DFT results

We ran r2SCAN meta-GGA on V9TlSn2 (No. 165) and found that its net magnetic moment μ is 0.00 Bohr magnetons per atom.
When GdPt (Pnma) is calculated with r2SCAN meta-GGA, the net magnetic moment μ is 3.65 Bohr magnetons per atom. Measurements on it find a net moment of 3.35 μB/atom (at 4.2 K, from the spontaneous magnetisation).
We ran r2SCAN meta-GGA on Ba2Ta2O7 (No. 63) and found that its net magnetic moment μ is 0.00 Bohr magnetons per atom.
When BaSrCuH5 (No. 40) is calculated with r²SCAN+rVV10, the net magnetic moment μ is 0.00 Bohr magnetons per atom.
We ran r²SCAN+rVV10 on AcHgIn (No. 186) and found that its net magnetic moment μ is 0.00 Bohr magnetons per atom.
We ran r²SCAN+U on Ruddlesden-Popper Sr3Mn2O7 and found that its net magnetic moment μ is 0.00 Bohr magnetons per atom.
When Fe2PtCo3Ir2 (No. 47) is calculated with DFT (PBEsol), the net magnetic moment μ is 1.01 Bohr magnetons per atom.
We ran r2SCAN meta-GGA on L21 Fe2TaGa and found that its net magnetic moment μ is 0.00 Bohr magnetons per atom.
When Y2CuSi3 (No. 187) is calculated with r2SCAN meta-GGA, the net magnetic moment μ is 0.00 Bohr magnetons per atom.
We ran r2SCAN meta-GGA on CaHfNi10 (No. 47) and found that its net magnetic moment μ is 0.33 Bohr magnetons per atom.
We ran r2SCAN meta-GGA on LaCo2Si (No. 63) and found that its net magnetic moment μ is 0.10 Bohr magnetons per atom.
When K3MnO3Se (No. 161) is calculated with r2SCAN meta-GGA, the net magnetic moment μ is 0.00 Bohr magnetons per atom.
We ran r²SCAN+U on Ac2Pu2O7 (Fd-3m) and found that its net magnetic moment μ is 0.73 Bohr magnetons per atom.
We ran r2SCAN meta-GGA on Ca2AlNbO6 (No. 146) and found that its net magnetic moment μ is 0.00 Bohr magnetons per atom.
When Cu4(SeO3)(SeO4)3 (No. 6) is calculated with r²SCAN+U+rVV10, the net magnetic moment μ is 0.00 Bohr magnetons per atom.
When CuSiPS (No. 156) is calculated with r²SCAN+rVV10, the net magnetic moment μ is 0.00 Bohr magnetons per atom.
When Cu4Mg2HfTiO8 (C2) is calculated with r2SCAN meta-GGA, the net magnetic moment μ is 0.00 Bohr magnetons per atom.
We ran DFT (PBEsol) on ZrW2Cr3N6 (No. 149) and found that its net magnetic moment μ is 0.11 Bohr magnetons per atom.
When NaScSnO4 (No. 26) is calculated with r²SCAN+rVV10, the net magnetic moment μ is 0.00 Bohr magnetons per atom.
When Pd2Au (No. 15) is calculated with r2SCAN meta-GGA, the net magnetic moment μ is 0.11 Bohr magnetons per atom.
We ran r2SCAN meta-GGA on VIrSi (P-6m2) and found that its net magnetic moment μ is 0.00 Bohr magnetons per atom.
We ran r2SCAN meta-GGA on Sr8Ca3 (No. 12) and found that its net magnetic moment μ is 0.17 Bohr magnetons per atom.
We ran r2SCAN meta-GGA on La3Co4 (Immm) and found that its net magnetic moment μ is 0.00 Bohr magnetons per atom.
We ran r2SCAN meta-GGA on Ba9Mg4N (No. 87) and found that its net magnetic moment μ is 0.00 Bohr magnetons per atom.